Computed values

1. MgZnO₂ (magnesium zinc oxide) in P4̄m2: GW (G0W0@PBE) calculated minimum direct energy gap 3.766 eV; vs experiment: MgZnO2 (alloy, P63mc): band gap 4.5 eV (film)
2. RbLiCrO₄ (rubidium lithium chromium oxide) in P31c: r2SCAN+rVV10 volume 16.0 Å³/atom; vs experiment: RbLiCrO4 (P63): volume 16.92 Å³/atom (diffraction)
3. Na₄SeSO₈ in F222: GGA-PBE (remark: doubtful) harmonic average of the effective mass of holes over crystal directions 5.601 m_0
4. InP (indium phosphide), under uniaxial strain of -1.5% in the [001] direction: GGA-PBE volume 26.3 Å³/atom; vs experiment: unstrained InP (F-43m): volume 25.27 Å³/atom (diffraction)
5. Mn₂P (manganese phosphide) in P4/nmm: r2SCAN+rVV10 magnetic moment 0.00 μ_B/atom
6. NiCuAl₂Si₂ (nickel copper aluminum silicide) in P4̄m2: r²SCAN volume 14.1 Å³/atom
7. Ir-V-Ga compound Ir₂VGa in I4/mmm: r²SCAN theoretical density 15.17 g/cm^3, decomposition energy (negative if stable) 11 meV/atom, atomisation energy per atom 5.99 eV per atom, Fermi-level density of states 0.63 per eV per atom
8. Ge2As2Te5 in P-3m1: r2SCAN+D4 theoretical density 6.28 g/cm^3, decomposition energy (negative if stable) 39 meV/atom; vs experiment: density 6.3 g/cm³ (trigonal, X-ray density)
9. Co₂OF₃ in P3̄m1: r2SCAN+rVV10 magnetic moment 0.00 μ_B/atom
10. CdCN2 in R-3m: GGA-PBEsol lowest q = 0 optical phonon frequency ν_opt (minus sign if imaginary) 192.9 cm-1, in-plane (⊥ c) lattice thermal conductivity at room temperature 5.395 W/(m K)
11. Sc2Pt2Sn in P3m1: r²SCAN calculated direct band gap 0.12 eV
12. Li-Mg-Ag compound Li₂MgAg₃ in P3̄m1: PW91 electronic density of states near the Fermi level (within about 0.4 eV) 0.310 states/eV per atom
13. LiMgPd in P4mm: r²SCAN theoretical density 4.65 g/cm^3, decomposition energy (negative if stable) 33 meV/atom, atomisation energy per atom 2.91 eV per atom, Fermi-level density of states 0.36 per eV per atom
14. AlB2-type VB₂ in P6/mmm, under uniaxial strain of -0.75% in the [112̄0] direction: r²SCAN lowest q = 0 optical phonon frequency ν_opt (minus sign if imaginary) 475.8 cm-1, λ 0.323, average distance an electron travels between collisions at room temperature 9.440 nm
15. B2 RuGa in Pm-3m, +1% biaxial strain in the (110) plane: GGA-PBEsol lowest q = 0 optical phonon frequency ν_opt (minus sign if imaginary) 204.8 cm-1, λ 0.618, average distance an electron travels between collisions at room temperature 5.128 nm
16. Na2NiTi5O12 in Pm: r2SCAN+rVV10 theoretical density 3.58 g/cm^3, decomposition energy (negative if stable) 43 meV/atom, atomisation energy per atom 6.24 eV per atom
17. La2CoMnO6 in R-3: r2SCAN+U maximum atomic magnetic moment μ_max 2.76 μB, saturation magnetisation μ_0M_s 0.59 T, energy of the lowest non-ferromagnetic order relative to the ferromagnetic state 15 meV per magnetic atom; vs experiment: La2CoMnO6 (P21/c): saturation moment per atom 0.568 μB (powder, 5 K, vibrating-sample magnetometry at 5 T)
18. brucite MgH2O2 in P-3m1, +1% biaxial strain in the (0001) plane: HSE06@PBE calculated minimum direct energy gap 6.282 eV
19. ScPS₄ in P1̄: HSE calculated Eg 2.73 eV
20. Pd-Ga-Pb compound Pd₅GaPb in P4/mmm: r²SCAN volume 16.6 Å³/atom
21. Au-Al compound AuAl₃ in P6₃/mmc: r²SCAN theoretical density 6.571 g/cm^3, ⟨dNN⟩ 2.590 Å, lattice parameter a 4.549 Å, c 7.839 Å, average nearest-neighbor distance at the 11-coordinate Au site 2.794 Å
22. KNa(BF₄)₂ in R3̄: HSE formation energy per atom -3.13 eV per atom
23. zinc-blende SiGe in F-43m, +0.5% biaxial strain in the (001) plane: GFN1-xTB (tight binding) calculated minimum direct energy gap 1.845 eV
24. LuBiF₆ (lutetium bismuth fluoride) in P2₁/m: r²SCAN calculated direct band gap 5.86 eV